Task: estimate the DFT-r2SCAN result for Co2BC3 in Fmmm (remark: doubtful).
Answer: lowest zone-centre optic mode frequency (negative when imaginary) 78.90 cm-1

Task: estimate the r2SCAN+rVV10 with HSE06 band edges result for the CuInSe2(110) [I-42d]/GaAs(110) [F-43m] interface.
Answer: valence band step from GaAs to CuInSe2 -0.28 eV

Q: What does r2SCAN+rVV10 give for Bi3Se4 in R-3m?
A: The formation energy is -0.3 eV atom⁻¹.
Measurements on Bi3Se4 (R-3m) find a formation enthalpy of -204.5 kJ/mol (powder, 298 K, EMF of concentration cells).

Q: What does r2SCAN+rVV10 give for a (11-20)-oriented surface of CaAgSb in P6_3mc (outermost layer CaAgSb, subsurface CaAgSb, from the bulk band edges)?
A: The surface EA is 3.2 eV.